Computed values

According to r2SCAN, ScCu2AgGa2 [P-3m1] has a bulk modulus of 106 GPa.
At the r2SCAN level, Y₂PdS [#63] shows an elastic constant (C11) of 147 GPa, an elastic constant (C12) of 42.5 GPa, an elastic constant (C13) of 88.7 GPa, an elastic constant (C22) of 157 GPa, an elastic constant (C23) of 63.6 GPa and an elastic constant (C33) of 139 GPa.
According to r2SCAN+rVV10, Ag2BeSiTe4 [I-4] has a rms displacement at 298 K (Ag, c) of 0.165 Å, a rms displacement at 298 K (Ag, perpendicular to c) of 0.159 Å, a rms displacement at 298 K (Be, c) of 0.125 Å, a rms displacement at 298 K (Be, perpendicular to c) of 0.125 Å, a rms displacement at 298 K (Si, c) of 0.105 Å and a rms displacement at 298 K (Si, perpendicular to c) of 0.106 Å.
At the DD-r2SCANH level, C₈H₁₀INO [#2] shows a calculated smallest direct gap of 4.656 eV.
At the r2SCAN level, CsSc₃O₅ [#63] shows a volume of 15.5 Å³ per atom.
In the lab, C12H16CdN2O8 (C2/m) at ambient pressure shows a volume of 9.86 Å³/atom (293 K, diffraction). At the r2SCAN+D3(BJ)-ATM level, C₁₂H₁₆CdN₂O₈ [#12] (pressurized to 1.5 GPa) shows a volume of 8.8 Å³ per atom.
At the r2SCAN level, Sc₂N [#186] shows a Neel temperature of 213 K, a mean field temperature of 287 K, a Curie Weiss temperature of 238 K and a magnon bandwidth of 528 meV.
Experiment gives Cu on ZnO a Schottky barrier for electrons of 0.45 eV (300 K, vacuum cleaved, I-V). At the r2SCAN+rVV10 with HSE06 band edges level, Cu (111) on top of ZnO (11−20) shows an electron barrier of 0.36 eV.
According to r2SCAN, CaZnGe₂N₄ [#82] has an isochoric specific heat at 298 K of 0.473 J/(g K).
At the r2SCAN+rVV10 level, C₈H₁₄B₂F₈N₂ [#14] shows a field gradient Vzz (B) of 0.092 ×10²¹ V/m², a field gradient's asymmetry (B) of 0.97, a quadrupole coupling size (B) of 0.090 MHz, a highest NQR line (B) of 0.052 MHz, a field gradient Vzz (N) of -0.80 ×10²¹ V/m² and a field gradient's asymmetry (N) of 0.18.
At the r2SCAN level, CaCu₃Ga₄ [#123] shows an energy of formation of -0.24 eV per atom.
According to r2SCAN, CaScZnGa [F-43m] has an interband ε2 (0.5 eV) of 117, an interband ε2 (0.75 eV) of 39, an interband ε2 (1 eV) of 13, an interband ε2 (1.25 eV) of 9.7, an interband ε2 (1.5 eV) of 14 and an interband ε2 (2 eV) of 19.
At the r2SCAN level, SrZr₄(PO₄)₆ [#148] shows a hole mass (in the ab plane) of 24 m_e and a hole mass (along c) of 18 m_e.
At the r2SCAN+rVV10 level, ordered In₀.₂₅Ga₀.₇₅Sb [#215] shows a shear modulus of 30 GPa and a Young's modulus of 77 GPa.
At the HSE06 + spin-orbit coupling level, mobile electrons in BaCuSi₂P₃ [#11] shows a Seebeck coefficient at 900 K (doping 1e+18 per cm³) of -542 μV/K, a Seebeck coefficient at 900 K (doping 1e+19 per cm³) of -348 μV/K and a Seebeck coefficient at 900 K (doping 1e+20 per cm³) of -162 μV/K.
According to r2SCAN, TmNiGa₂ [#63] has a bulk modulus of 109 GPa.
At the r2SCAN level, CoNiAl₂ [#51] (lattice fixed to that of RhNiAl₂) shows a density of states within about 0.2 eV of the Fermi level of 0.602 states/eV per atom.
At the PBEsol level, cubic titanium carbide (+1% uniaxial deformation along [110], cell otherwise fixed) shows a density of states within about 0.2 eV of the Fermi level of 0.151 states/eV per atom, a mean Fermi velocity of 5.515 10⁵ m/s, an energy relative to the unstrained cell of 1.473 meV/atom and a uniaxial stress, positive in tension of 4.902 GPa.
At the r2SCAN level, ordered Sn₀.₆Si₀.₄ [#160] shows a highest zone-centre vibration of the computed cell of 439.1 cm⁻¹.
At the r2SCAN shifted to the HSE06 gap + spin-orbit coupling level, Sc2Te3 [P-31c] shows a calculated onset above band gap of 0.21 eV, an onset of direct absorption at 10 per μm of 1.65 eV, a direct absorption at 589 nm of 25 per μm and an efficiency of an ideal solar cell 0.5 μm thick by direct absorption of 15.6 %.
At the r2SCAN+rVV10 level, NaHg2InBr4 [P1] shows an electron density of states mass of 1.3 m_e, an effective density of conduction states at 300 K of 3.9e+19 per cm³, a distance to the next conduction band of 0.79 eV, a hole mass of 1.1 m_e, a hole density of states mass of 2.5 m_e and an effective density of valence states at 300 K of 1e+20 per cm³.
According to r2SCAN, a (11-20) film of CaCu2Al (about 10 Å thick, with Ga for the outermost Al) has a work function of 3.80 eV.
According to r2SCAN, a (100) slab of ScPtSi [#62] (top layer 2 Sc, then PtSi) has a work function of 3.17 eV.
According to HSE06, a (11-20) slab of BaGe₇P₁₂ [#148] (top layer Ge, then P, from the bulk band edges) has a surface ionization energy of 5.07 eV.